DFT results

We ran HSE06 on sodium trihydrogen selenite (P2_1/c) and found that its theoretical band gap is 5.77 eV. In the lab, it shows an optical gap of 4.95 eV (α, single crystal, 293 K, optical absorption edge).

We ran HSE06 on Rb3Pd2F7 (I4/mmm) and found that its theoretical band gap is 3.79 eV.

We ran HSE06 on Mg5Sb3 (Cm) and found that its theoretical band gap is 0.81 eV.

We ran r²SCAN+U on LiMo3O4(PO4)3 (P-1) and found that its theoretical band gap is 1.74 eV.

When AgC4NH3I (P-1) is calculated with HSE06, the theoretical band gap is 2.58 eV. Experimentally, it has an optical gap of 2.92 eV (powder, diffuse reflectance).

When Zr4SnSe10 (C2/m) is calculated with HSE06+D3, the theoretical band gap is 0.91 eV.

When RbCuCl2 (P4/nmm) is calculated with WC, the theoretical band gap is 1.28 eV.

When Nb4PbC2 (R-3m) (on the lattice of Nb4GaC2) is calculated with HSEsol, the theoretical band gap is 0.00 eV.